Experiment gives Cd2Cu2Ba2S5 (C2/m) a band gap of 2.21 eV (UV-vis diffuse reflectance).
Task: estimate the DD-RSH-CAM result for Cd2Cu2Ba2S5 (C2/m).
Answer: theoretical E_g 2.72 eV

Q: What does r²SCAN+rVV10 give for GaNaI2 (P4/mmm)?
A: The theoretical E_g is 1.54 eV.

Q: What does DFT (r2SCAN) give for Co2Y3Ge7 (Cmmm)?
A: The theoretical E_g is 0.00 eV.

When BiKO3 (phase not stated) is measured, the band gap is 2.04 eV.
Task: estimate the hybrid DFT (HSE06) result for BiKO3 (R-3).
Answer: theoretical E_g 2.77 eV

Task: estimate the hybrid DFT (HSE06) result for a random alloy of CdTe0.486Se0.514 (F-43m).
Answer: theoretical E_g 1.42 eV

When GaTe (C2/m) is measured, the band gap is 1.69 eV (298 K).
Task: estimate the hybrid DFT (HSE06) result for GaTe (R-3m).
Answer: theoretical E_g 0.80 eV

Q: What does DFT (r2SCAN) give for ZnPtIr2Mg2Y3 (Amm2)?
A: The theoretical E_g is 0.00 eV.

Task: estimate the r²SCAN+rVV10 result for Sn2Y6TeSe3 (C2/m).
Answer: theoretical E_g 0.00 eV

Task: estimate the DFT-PBEsol result for Al2BeSiP4 (I-42m).
Answer: theoretical E_g 1.17 eV

Q: What does DFT (LDA) give for CdGa3 (P4/mmm) (on the lattice of MgGa3)?
A: The theoretical E_g is 0.00 eV.

Q: What does HSE12s give for UNaO4 (R-3m) (+2.4% (0001) biaxial strain)?
A: The theoretical E_g is 0.00 eV.

Task: estimate the hybrid DFT (HSE06) result for V2Hf3Se9Te (P3m1).
Answer: theoretical E_g 0.00 eV